DFT results

BLYP gives szomolnokite (FeSO₄·H₂O) a ΔHf of -1.12 eV atom⁻¹. Measurements on it find a formation enthalpy of -297.3 kcal/mol for FeSO4(H2O) (szomolnokite).
HSE06+D3 predicts that C₁₆H₄Cl₄N₄ in P-1, No. 2 has a V/N of 13.2 Å^3/atom. As measured, it has a volume of 12.89 Å³/atom (296 K, diffraction).
HSE06 with spin–orbit coupling predicts that electrons in the conduction band of RbCdCO₃F in P-6c2, No. 188 has a S at carrier concentration 1e+18 cm⁻³ and T = 600 K of -507 μV/K, a S at carrier concentration 1e+19 cm⁻³ and T = 600 K of -311 μV/K and a S at carrier concentration 1e+20 cm⁻³ and T = 600 K of -134 μV/K.
DFT-PBEsol gives PbZrO₄ in I4₁md, No. 109 (remark: doubtful) a mean electronic dielectric constant ε∞ of 6.225 and a mean long-wavelength refractive index of 2.495.
DFT (r2SCAN) gives Ga₂Pd₂Lu in I4/mmm, No. 139 a V/N of 17.7 Å^3/atom.
DFT (r2SCAN) gives Y₆SiS₅ in C2/m, No. 12 a maximum ρλ over the transport axes of 17.6 ×10⁻¹⁶ Ω m².
r²SCAN+rVV10 gives AuLa₂Sb₄ in P-4m2, No. 115 a density ρ of 7.91 g cm⁻³.
DFT (r2SCAN) predicts that Ba3AuGa in C2/m has a calculated SOC-corrected band gap of 0.00 eV.
r²SCAN+rVV10 shifted to the HSE06 gap gives TiSc₂Cs₂Se₆ in C2/m, No. 12 a refractive index n for 589 nm light polarised normal to (001) of 2.67, a real part of the refractive index for E ∥ b at 589 nm of 3.07 and an index of refraction along a at a wavelength of 589 nm of 3.08.
DFT (r2SCAN) predicts that FeMn₃Ge₃ in Pm, No. 6 has a ΔHf of -0.10 eV atom⁻¹.
HSE06+D3(BJ) predicts that Sc2BiSbSe6 in Cm (remark: doubtful: it includes the strain energy of another functional's geometry) has a ΔHf of -1.13 eV atom⁻¹.
r²SCAN+rVV10 predicts that Ag2CdSnTe2Se2 in Fmm2 has a modulus of rigidity of 11.9 GPa, a Young modulus of 32.8 GPa, a Poisson's coefficient ν of 0.38, a density ρ of 5.89 g cm⁻³, a bulk modulus B of 47.2 GPa and an elastic anisotropy index Aᵁ of 0.97.